At the r2SCAN+rVV10 level, orthorhombic VAg₂Cs₂Te₄ (C222, No. 21) shows an energy above hull of 10 meV/atom, a cohesive energy of 3.23 eV/atom, a states at Fermi level of 0.23 per eV per atom, an unenhanced Sommerfeld coefficient of 4.86 mJ/(mol K²), a density of 5.49 g/cm³ and a formation energy with spin-orbit coupling of -0.683 eV/atom.
According to r²SCAN, orthorhombic Zn₃Y₂Ge (Fmmm, No. 69) has an energy above hull of 20 meV/atom, a cohesive energy of 3.36 eV/atom, a states at Fermi level of 0.59 per eV per atom, an unenhanced Sommerfeld coefficient of 8.40 mJ/(mol K²) and a density of 6.22 g/cm³.
At the r²SCAN level, monoclinic AlGaAu₄ (P2₁/c, No. 14) shows an energy above hull of 65 meV/atom, a cohesive energy of 3.53 eV/atom, a states at Fermi level of 0.29 per eV per atom, an unenhanced Sommerfeld coefficient of 4.08 mJ/(mol K²), a density of 13.94 g/cm³ and a formation energy with spin-orbit coupling of -0.187 eV/atom.
At the r2SCAN+rVV10 level, monoclinic TaFe₂S₃ (P2₁/m, No. 11) shows an energy above hull of 158 meV/atom, a cohesive energy of 5.24 eV/atom, a states at Fermi level of 0.22 per eV per atom, an unenhanced Sommerfeld coefficient of 3.12 mJ/(mol K²), a density of 5.95 g/cm³ and a formation energy with spin-orbit coupling of -0.672 eV/atom.
At the r²SCAN level, Ca2InSn2 (P4/mbm) shows an energy above hull of 54 meV/atom, a cohesive energy of 3.21 eV/atom, a states at Fermi level of 0.44 per eV per atom, an unenhanced Sommerfeld coefficient of 5.15 mJ/(mol K²), a density of 5.01 g/cm³ and a formation energy with spin-orbit coupling of -0.590 eV/atom.
According to PBEsol+DMFT, Zr6NiIn2 (P-62m) has an electronic heat capacity coefficient γ of 28.980 mJ/(mol K²).
According to r²SCAN, BaCaAg2P2 (P-3m1) has an isochoric heat capacity (50 K) of 59.4 J/(mol K), an isochoric heat capacity (100 K) of 105.0 J/(mol K), an isochoric heat capacity (200 K) of 134.4 J/(mol K), an isochoric heat capacity (298 K) of 142.2 J/(mol K), an isochoric heat capacity (600 K) of 147.6 J/(mol K) and an isochoric heat capacity (1000 K) of 148.8 J/(mol K).
According to r2SCAN+U, orthorhombic PtNiO₄ (Cmmm, No. 65) has an energy above hull of 41 meV/atom, a states at Fermi level of 0.11 per eV per atom, an unenhanced Sommerfeld coefficient of 1.56 mJ/(mol K²), a density of 8.42 g/cm³ and a formation energy with spin-orbit coupling of -0.756 eV/atom.
At the r²SCAN level, tetragonal SnPd₆Mg (P4/mmm, No. 123) shows an energy above hull of 5 meV/atom, a cohesive energy of 4.18 eV/atom, a states at Fermi level of 0.73 per eV per atom, an unenhanced Sommerfeld coefficient of 13.84 mJ/(mol K²), a density of 10.38 g/cm³ and a formation energy with spin-orbit coupling of -0.477 eV/atom.
At the PET-OMAD-S (machine-learned potential) level, L12 Ir₃Ti (Pm3̄m, No. 221) shows a lowest optical phonon at the zone centre (negative if imaginary) of 130.9 cm⁻¹, a mean linear thermal expansion coefficient at 300 K of 7.787 10⁻⁶/K, a mean Grüneisen parameter at 300 K of 2.473, a heat capacity at constant pressure at 300 K of 96.12 J/(mol K) and an entropy at 298.15 K of 131.84 J/(mol K).
According to r²SCAN, hexagonal Zn₃Cu₂Zr₃ (P6̄2m, No. 189) has an energy above hull of 102 meV/atom, a cohesive energy of 3.85 eV/atom, a states at Fermi level of 0.94 per eV per atom, an unenhanced Sommerfeld coefficient of 17.76 mJ/(mol K²) and a density of 7.21 g/cm³.
At the r²SCAN level, tetragonal Zn₃AuBa₂Ge₄ (P4̄m2, No. 115) shows an energy above hull of 41 meV/atom, a cohesive energy of 3.18 eV/atom, a states at Fermi level of 0.31 per eV per atom, an unenhanced Sommerfeld coefficient of 7.2 mJ/(mol K²), a density of 7.26 g/cm³ and a formation energy with spin-orbit coupling of -0.445 eV/atom.
At the r²SCAN level, orthorhombic Ga₂Pt₂Ca₃ (Pbcm, No. 57) shows an energy above hull of 0.0 meV/atom, a cohesive energy of 4.26 eV/atom, a states at Fermi level of 0.37 per eV per atom, an unenhanced Sommerfeld coefficient of 6.02 mJ/(mol K²), a density of 6.90 g/cm³ and a formation energy with spin-orbit coupling of -0.917 eV/atom.
At the PBEsol+DMFT level, tetragonal CoIrTi₄ (P4/mmm, No. 123) ([100]–[001] shear strain: +1.2%) shows an electronic heat capacity coefficient γ of 10.518 mJ/(mol K²).
At the r²SCAN level, monoclinic Ir₂Co₃ (C2/m, No. 12) shows an energy above hull of 68 meV/atom, a cohesive energy of 5.62 eV/atom, a states at Fermi level of 1.07 per eV per atom, an unenhanced Sommerfeld coefficient of 12.60 mJ/(mol K²), a density of 14.92 g/cm³ and a formation energy with spin-orbit coupling of 0.061 eV/atom.
At the r²SCAN level, Y5AlSe4 (I4/m) shows an energy above hull of 3 meV/atom, a cohesive energy of 5.15 eV/atom, a states at Fermi level of 0.31 per eV per atom, an unenhanced Sommerfeld coefficient of 7.3 mJ/(mol K²) and a density of 5.28 g/cm³.
According to r²SCAN, orthorhombic Au₁₀Pd₂La (Fmmm, No. 69) has an energy above hull of 19 meV/atom, a cohesive energy of 3.87 eV/atom, a states at Fermi level of 0.33 per eV per atom, an unenhanced Sommerfeld coefficient of 10.0 mJ/(mol K²), a density of 15.71 g/cm³ and a formation energy with spin-orbit coupling of -0.302 eV/atom.
At the PBEsol+DMFT level, tetragonal CoCr₈ (I4/mmm, No. 139) shows an electronic heat capacity coefficient γ of 56.853 mJ/(mol K²).
At the r²SCAN level, hexagonal AlZn₃Ta₂ (P6₃/mmc, No. 194) shows an energy above hull of 0.0 meV/atom, a cohesive energy of 4.24 eV/atom, a states at Fermi level of 0.40 per eV per atom, an unenhanced Sommerfeld coefficient of 5.64 mJ/(mol K²), a density of 10.99 g/cm³ and a formation energy with spin-orbit coupling of -0.258 eV/atom.
At the r²SCAN level, rock-salt ZrN (Fm-3m) shows a vibrational entropy (50 K) of 1.4 J/(mol K), a vibrational entropy (100 K) of 8.4 J/(mol K), a vibrational entropy (200 K) of 24.8 J/(mol K), a vibrational entropy (298 K) of 39.2 J/(mol K), a vibrational entropy (600 K) of 70.0 J/(mol K) and a vibrational entropy (1000 K) of 94.6 J/(mol K). When it is measured, the standard entropy is 9.29 cal/(mol K) (298 K, S298 - S0, without zero-point entropy).
At the r²SCAN level, tetragonal BiIn₂Sb (P4̄m2, No. 115) shows a mean linear thermal expansion coefficient at 300 K of 5.694 10⁻⁶/K, a mean Grüneisen parameter at 300 K of 0.617, a heat capacity at constant pressure at 300 K of 97.52 J/(mol K) and an entropy at 298.15 K of 187.40 J/(mol K).
According to r²SCAN, YRh (Cmcm) has an energy above hull of 66 meV/atom, a cohesive energy of 5.59 eV/atom, a states at Fermi level of 0.18 per eV per atom, an unenhanced Sommerfeld coefficient of 0.84 mJ/(mol K²) and a density of 7.57 g/cm³.
According to PBEsol+DMFT, tetragonal CoNiS₂ (P4̄m2, No. 115) has an electronic heat capacity coefficient γ of 15.904 mJ/(mol K²).
At the r²SCAN level, monoclinic Sn₄Ni₂Y₃ (C2/m, No. 12) shows an energy above hull of 9 meV/atom, a cohesive energy of 4.54 eV/atom, a states at Fermi level of 0.51 per eV per atom, an unenhanced Sommerfeld coefficient of 10.80 mJ/(mol K²), a density of 7.01 g/cm³ and a formation energy with spin-orbit coupling of -0.684 eV/atom.
According to r²SCAN, tetragonal Nb₂TiAs (I4̄, No. 82) has an energy above hull of 28 meV/atom, a cohesive energy of 5.68 eV/atom, a states at Fermi level of 0.68 per eV per atom, an unenhanced Sommerfeld coefficient of 6.44 mJ/(mol K²) and a density of 7.53 g/cm³.
According to PBEsol+DMFT, tetragonal Ni₂FeMgC (P4/mmm, No. 123) has an electronic heat capacity coefficient γ of 9.480 mJ/(mol K²).
According to r²SCAN, rock-salt CdO has a mean linear thermal expansion coefficient at 300 K of 11.59 10⁻⁶/K, a mean Grüneisen parameter at 300 K of 1.871, a heat capacity at constant pressure at 300 K of 45.10 J/(mol K) and an entropy at 298.15 K of 55.28 J/(mol K). Measurements on CdO (Fm-3m) find a linear thermal expansion coefficient of 13.2 10⁻⁶/K (293 K), a heat capacity of 43.4 J/(mol K) (298.15 K, evaluated compilation) and a standard entropy of 54.8 J/(mol K) (monteponite, 298.15 K).
According to r²SCAN, monoclinic GaAu₆Hf₂ (C2/m, No. 12) has an energy above hull of 46 meV/atom, a cohesive energy of 4.44 eV/atom, a states at Fermi level of 0.26 per eV per atom, an unenhanced Sommerfeld coefficient of 5.58 mJ/(mol K²), a density of 16.47 g/cm³ and a formation energy with spin-orbit coupling of -0.452 eV/atom.
At the r2SCAN+rVV10 level, amorphous Si76Al24 oxynitride with 5% N (remark: a learned potential made the glass) shows a vibrational entropy at 300 K of 1.66 k_B per atom and a zero-point energy of 102 meV/atom.
According to r²SCAN, tetragonal RhVHf₂ (P4/mmm, No. 123) has an energy above hull of 0.0 meV/atom, a cohesive energy of 6.23 eV/atom, a states at Fermi level of 0.83 per eV per atom, an unenhanced Sommerfeld coefficient of 7.80 mJ/(mol K²), a density of 11.95 g/cm³ and a formation energy with spin-orbit coupling of -0.525 eV/atom.
At the r²SCAN level, rhombohedral Ti₂ZrCrS₆ (R3, No. 146) shows an energy above hull of 71 meV/atom, a cohesive energy of 5.11 eV/atom, a states at Fermi level of 0.35 per eV per atom, an unenhanced Sommerfeld coefficient of 8.4 mJ/(mol K²) and a density of 3.81 g/cm³.
According to r2SCAN+U, orthorhombic RhNiMgO₄ (Imma, No. 74) has an energy above hull of 50 meV/atom, a states at Fermi level of 0.42 per eV per atom, an unenhanced Sommerfeld coefficient of 6.93 mJ/(mol K²) and a density of 5.52 g/cm³.